Computed values

Experimentally, Hg7InS6Cl5 (P-1) has a volume of 25.02 Å³/atom (293 K, diffraction). Calculations on Hg$_{7}$InS$_{6}$Cl$_{5}$ [#2] with rev-vdW-DF2 yield a V/N of 25.8 Å³/atom.

Calculations on NaMg2InSe4 [I-42m] with PBEsol yield a V/N of 28.1 Å³/atom.

With r2SCAN, we obtain for LaZn$_{2}$Sn$_{2}$ [#63] a 5d-projected local density of states at the Fermi level per eV per lanthanum atom of 0.45, a 4f-projected local density of states at the Fermi level per eV per lanthanum atom of 0.073, a 3d-projected local density of states at the Fermi level per eV per zinc atom of 0.006, a 5s-projected local density of states at the Fermi level per eV per tin atom of 0.024 and a 5p-projected local density of states at the Fermi level per eV per tin atom of 0.31.

With r2SCAN, we obtain for K$_{6}$Fe$_{2}$O$_{5}$ [#8] an AFM ordering temperature (T$_{N}$) of 48 K, a T$_{ord}$ (mean field) of 379 K, a Weiss temperature of -372 K, an energy span of the magnon dispersion of 29 meV, a spin-wave velocity along the fastest direction of 12 km s⁻¹ and a slowest magnon speed of 3.6 km s⁻¹.

Calculations on a Ba$_{2}$SrFeO$_{6}$(100) slab [#87] (11.8 Å film) with PBEsol+DMFT yield a largest persistent d-electron local moment in the paramagnet of 2.791 μ_B and a maximum short-time (τ = 0) d-shell moment of 3.073 μ_B.

With r2SCAN, we obtain for ScRhPtCu [Pmmm] a N(E$_{F}$) including spin-orbit coupling of 0.52 per eV per atom and a cohesion energy calculated with SO coupling of 5.35 eV atom⁻¹.

With r2SCAN, we obtain for KYb$_{2}$F$_{7}$ [#65] a ρ$_{calc}$ of 5.29 g/cm^3.

With LDA, we obtain for VPtTe4 [P-3m1] a DOS within ~0.2 eV of E$_{F}$ of 0.589 states/eV per atom, a spin polarization near the Fermi level of 67.74 % and a largest local spin magnetic moment μ$_{spin}$ of 1.463 μ_B.

With r2SCAN, we obtain for Sc$_{4}$BiAsSe$_{2}$ [#10] an electric field gradient V$_{zz}$ at Bi of 5.05 ×10²¹ V/m², a η$_{Q}$(Bi) of 0.54, a modulus of the bismuth nuclear quadrupole coupling e²Qq/h of 51.6 MHz, a highest Bi NQR frequency of 8.39 MHz, an electric field gradient V$_{zz}$ at As of 0.71 ×10²¹ V/m² and a η$_{Q}$(As) of 0.33.

Calculations on AgMnCr$_{4}$Se$_{8}$ [#216] (at 300 K) with r2SCAN yield a phonon frequency below which 50% of the heat is carried of 33 cm-1 and a phonon frequency below which 90% of the heat is carried of 94 cm-1.

With r2SCAN, we obtain for Ta$_{2}$Ni$_{2}$Ga [#65] a C$_{44}$ of 45.5 GPa, a C$_{55}$ of 67.3 GPa and a C$_{66}$ of 116 GPa.

With r2SCAN with HSE06 band edges, we obtain for the $\mathrm{Si_{Al}}$ defect in ordered Ga$_{0.25}$Al$_{1.75}$O$_{3}$ [#148] (site 6c at 0 0 0.35, in the growth that favours it most) (remark: further charges may be stable) a formation energy in the +1 charge state with the Fermi level at the valence band maximum of -2.78 eV and a formation energy in the -1 charge state with the Fermi level at the valence band maximum of 11.01 eV.

Calculations on LaAuSe [#129] with r2SCAN+rVV10 yield a shear modulus of 19.5 GPa, a Young modulus of 53.9 GPa, a Poisson ratio of 0.38, a ρ$_{calc}$ of 9.07 g/cm^3, an inverse volume compressibility of 76.5 GPa and an A$_{U}$ of 1.3.

Calculations on half-Heusler LiMgAs with PET-OMAD-S (machine-learned potential) yield a formation enthalpy of -0.74 eV atom⁻¹.

With r2SCAN, we obtain for Nb$_{5}$Ru$_{6}$In [#10] a Nb 4d orbital occupancy per atom of 4.0, a centroid of the occupied Nb 4d PDOS (E$_{F}$ = 0) of -3.31 eV, a Ru 4d orbital occupancy per atom of 7.3, a centroid of the occupied Ru 4d PDOS (E$_{F}$ = 0) of -3.12 eV, an In 5s orbital occupancy per atom of 1.0 and a centroid of the occupied In 5s PDOS (E$_{F}$ = 0) of -7.24 eV.

With r2SCAN, we obtain for Nb$_{2}$PtZn$_{3}$ [#194] a modulus of the zinc nuclear quadrupole coupling e²Qq/h of 8.95 MHz and a highest Zn NQR frequency of 2.50 MHz.

With r2SCAN, we obtain for Ni$_{4}$Pt$_{3}$ [#146] a ρ$_{calc}$ of 15.1 g/cm^3.

Calculations on Ag$_{4}$Cu$_{5}$O$_{10}$ [#12] with r2SCAN+DMFT at 600 K yield a spectral weight on magnetic ions normalised to the total at the poorer edge of the DMFT energy gap, assigned 0 if there is no gap or a broad band sets it of 0.00 %.

With PBEsol, we obtain for ScHfRhZn [#99] a V/N of 17.1 Å³/atom.

With r2SCAN, we obtain for LaCu$_{5}$Ga$_{2}$ [#71] an imaginary part of the dielectric constant due to interband transitions at 3 eV of 8.7 and an imaginary part of the dielectric constant due to interband transitions at 5 eV of 9.4.

With r2SCAN, we obtain for Li$_{2}$Pb$_{3}$PuS$_{6}$ [#12] an electric field gradient V$_{zz}$ at Li of -0.037 ×10²¹ V/m², a η$_{Q}$(Li) of 0.26, a modulus of the lithium nuclear quadrupole coupling e²Qq/h of 0.036 MHz and a highest Li NQR frequency of 0.018 MHz.

With WC, we obtain for PbLaZnNbO6 [R3] (remark: doubtful: it includes the strain energy of another functional's geometry) a formation enthalpy of -2.45 eV atom⁻¹.

With r2SCAN+rVV10 with HSE06 band edges, we obtain for cubic Pd$_{3}$Sn(100)/tetragonal Na$_{3}$PaF$_{8}$(001) (remark: this method failed a lab check: a barrier's change between two metals on one substrate) an n-type Schottky barrier height of 1.94 eV and a p-type Schottky barrier height of 4.37 eV.

With r2SCAN, we obtain for CeRhSi$_{3}$ [#107] (remark: metallic, and in good metals electrons carry most of the heat) a Pugh's ductility index (B/G) of 1.86, a longitudinal sound velocity of 5.77 km s⁻¹, a transverse speed of sound of 3.23 km s⁻¹, a Debye velocity of 3.59 km s⁻¹, a Debye temperature of 412 K and a glass limit of κ$_{lat}$ of 1.0 W/(m K).

With optB88-vdW, we obtain for a MgScGa(10-10) slab [#194] (12.3 Å film) (remark: doubtful: it includes the strain energy of another functional's geometry) an E$_{surf}$ of 1.59 J/m^2.

With PBEsol, we obtain for ScGa$_{2}$ [#191] a DOS within ~0.2 eV of E$_{F}$ of 0.395 states/eV per atom and a Fermi velocity averaged over the Fermi surface of 5.689 10⁵ m/s.

With r2SCAN, we obtain for MgScAlS4 [Imma] a density-of-states mass of conduction electrons of 0.46 m_e, a CB effective density of states at room temperature of 7.8e+18 cm⁻³, an energy of the next conduction band above the lowest one of 0.93 eV, a valence-band hole effective mass of 1.1 m_e, a hole density-of-states effective mass of 2.5 m_e and an effective density of states in the valence band at room temperature of 9.9e+19 cm⁻³.

Calculations on Pm-3m NbRh3(111) on R-3m Tl2O(0001) with r2SCAN+rVV10 with HSE06 band edges (remark: this method failed a lab check: a barrier's change between two metals on one substrate) yield an n-type Schottky barrier height of -0.25 eV and a p-type Schottky barrier height of 1.21 eV.

With r2SCAN+rVV10 with HSE06 band edges, we obtain for Sm on Pt's site in Pt2SnS6 [C2/m] (in the growth that favours it most) (remark: further charges may be stable) an E$_{form}$ (E$_{F}$ at midgap) of 1.91 eV.

With r2SCAN, we obtain for Sr$_{2}$Au$_{4}$In$_{5}$ [#71] an optical reflectivity R at 450 nm of 70 %, an optical reflectivity R at 550 nm of 71 %, an optical reflectivity R at 633 nm of 71 % and an optical reflectivity R at 650 nm of 71 %.

With PBEsol, we obtain for Pd2PtGe2 [Cmc21] a Debye characteristic temperature from elastic data of 238.9 K.

With r2SCAN, we obtain for Sc$_{4}$Mg$_{5}$Pd$_{2}$ [#10] an average volume of scandium atoms by Bader partitioning of 15.0 Å³, an average volume of magnesium atoms by Bader partitioning of 22.4 Å³ and an average volume of palladium atoms by Bader partitioning of 35.9 Å³.